Simulation summary

Compound & Space group & System & Theory & Cell volume per atom [Å³/atom] & experiment \\
\hline
Ba$_{2}$Sr$_{2}$Cu & P4/mmm & - & r²SCAN & 50.4 & - \\
AgBiOSe & P4/nmm & -1.5% biaxial strain in the (110) plane & SevenNet-l3i5+D3(BJ) (machine-learned potential) & 18.4 & - \\
WB & P2$_{1}$/m & - & HISS & 10.2 & WB (I41/amd): volume 10.27 Å³/atom (diffraction) \\
TiNi & Cmcm & - & GGA-PBEsol & 13.1 & TiNi (P21/m): volume 13.69 Å³/atom (diffraction) \\